Simulation summary

NbMnIrGa in F4̄3m; r2SCAN; DOS at the Fermi level: 0.53 per eV per atom
Y₂TaPt₃Si₄ in P4̄m2; r2SCAN; average Y Bader charge: 1.79 e; average Ta Bader charge: 0.99 e; average Pt Bader charge: -2.13 e; average Si Bader charge: 0.46 e
RbCuCrTe₂S in P2₁/m; r²SCAN+rVV10; DOS at the Fermi level: 0.34 per eV per atom
NaAg₃O₂ in Ibam; HSE06, with r²SCAN's spin-orbit correction; calculated band gap energy E_g of the photodiode material: 1.75 eV
Rb₄PbO₄ in P1̄; r2SCAN; vibrational free energy at 50 K: 33 meV/atom; vibrational free energy at 100 K: 27 meV/atom; vibrational free energy at 200 K: 3 meV/atom; vibrational free energy at 298 K: -31 meV/atom; vibrational free energy at 600 K: -178 meV/atom; vibrational free energy at 1000 K: -430 meV/atom
ScP2Se6 in R3; r²SCAN+rVV10; plasma frequency: 0.83 eV; RMS Fermi velocity: 1.01 ×10⁵ m/s; ρ_0 × λ: 80.0 ×10⁻¹⁶ Ω m²; minimum plasma energy ħω_p: 0.51 eV; largest principal plasma frequency: 0.95 eV; resistivity × MFP along the best axis: 62.3 ×10⁻¹⁶ Ω m²
CaMg₂Cd₃ in P4/mmm; HSE06 (remark: without LO-TO splitting); highest optical phonon frequency at Γ: 194 cm-1
Na2CoGa2O6 in C2/m; r²SCAN+U; E_above_hull: 31 meV/atom; ρ: 4.76 g/cm^3
TiNb₄C₄ in I4/m, +1% axial strain in the [110] direction; HLE17; density of states within about 0.2 eV of the Fermi energy: 0.477 states/eV per atom
NaScS₂ in R3̄m; r2SCAN; static dielectric constant: 14.2
Co₂FeAl(100) (Fm3̄m) on top of PbTiO₃(100) (P4mm); r²SCAN+rVV10 (remark: this method failed a lab check: work of separation); W_sep: 2.92 J m⁻²
Ca₃ScRhO₆ in R3̄c, T = 300 K; r2SCAN; median v_g of heat-carrying phonons along the κ_max direction: 3.1 km/s; median τ_ph (heat carriers, highest-κ direction): 3.2 ps
Sc4NbZn5 in P4/mmm; r2SCAN; reflectance at 450 nm: 49 %; reflectance at 550 nm: 49 %; reflectance at 633 nm: 52 %; reflectance at 650 nm: 52 %
CdZnTe2 in P-4m2; r²SCAN+rVV10; V/N: 31.2 Å3/atom
zinc-blende BP in F4̄3m; PET-MAD-S 1.6 (machine-learned potential); V/N: 11.7 Å3/atom [observed: volume = 11.68 Å³/atom (diffraction)]
ScAl₃C₃(101̄2) (P6₃/mmc) on top of Al₄C₃(0001) (R3̄m), fit 2; r²SCAN+rVV10; W_sep: 1.71 J m⁻²; d_min (film–substrate): 1.66 angstrom; potential step due to the interface dipole: 0.732 eV